First-principles data

Compound; Symmetry; Case; Method; Remark; Result; lab value
cubic Cu3TaSe4 (100) with a tetragonal PrOI (001) overlayer; -; -; r2SCAN+rVV10; -; shortest distance across 2.65 Å; -
half-Heusler CoZrSb; F-43m; -; DFT-LDA; -; bulk modulus 160 GPa; bulk modulus = 135 GPa
WO3; P2_1/c; Ru_i center, in the growth environment that most promotes this defect; r2SCAN with HSE06 band edges; further charges may be stable; "formation energy with Fermi level at valence band top (charge +4) -7.78 eV; formation energy with Fermi level at valence band top (charge +3) -5.79 eV; formation energy with Fermi level at valence band top (charge +2) -3.36 eV; formation energy with Fermi level at valence band top (charge +1) -0.34 eV; formation energy with Fermi level at valence band top (charge 0) 2.73 eV"; -
C15 Cr2Ti; -; +3% (001) biaxial strain; DFT (PBEsol); -; calculated band gap 0.0 eV; -
PaCr2Na3Te6; C2/m; -; r2SCAN+rVV10; -; "magnetisation 0.28 T; spin polarisation at Fermi level 100 %"; -
ZnFeSb2; P-3m1; -; r2SCAN meta-GGA; -; "mean Bader basin volume (Fe) 13.3 Å³; mean Bader basin volume (Zn) 15.1 Å³; mean Bader basin volume (Sb) 27.1 Å³"; -
AlCa3Na3P4; P6_3mc; -; r2SCAN meta-GGA; -; "strongest Raman line 159 cm-1; strongest Raman line percent of area 51; strongest Raman line efficiency 960 ×10⁻⁹ per cm per sr; total Raman efficiency 1900 ×10⁻⁹ per cm per sr; mean electronic permittivity 6.35"; -
silicon aluminum zirconium boron oxynitride glass (Al/(Si+Al+Zr+B) = 0.23, Zr/(Si+Al+Zr+B) = 0.23, B/(Si+Al+Zr+B) = 0.12, N/(N+O) = 0.44); -; -; r2SCAN+rVV10; a learned potential made the glass; "harmonic heat capacity (500 K) 0.796 J/(g K); harmonic heat capacity (600 K) 0.845 J/(g K)"; -
Li3SbO3; I-43m; -; r2SCAN meta-GGA; -; "electron density of states mass 3.4 m_e; effective density of conduction states at 300 K 1.6e+20 per cm³; distance to the next conduction band 0.00 eV; hole mass 5.4 m_e; hole density of states mass 11 m_e; effective density of valence states at 300 K 9.4e+20 per cm³"; -
AlSc2Y3N6; P3m1; -; r2SCAN meta-GGA; -; formation energy -1.8 eV per atom; -
2H-NbSe2; P6_3/mmc; shear strain of +4.5% between the [1-100] and [0001] directions; HSE06+D3(BJ); -; calculated band gap 0.0 eV; unstrained NbSe2 (P63/mmc): band gap = 0 eV (a metal, no gap)
NaK3Cs2Cl6; C2/m; -; r2SCAN+rVV10; -; "electron density of states mass 0.44 m_e; effective density of conduction states at 300 K 7.3e+18 per cm³; distance to the next conduction band 1.56 eV; hole mass 14 m_e; hole density of states mass 17 m_e; effective density of valence states at 300 K 1.7e+21 per cm³"; -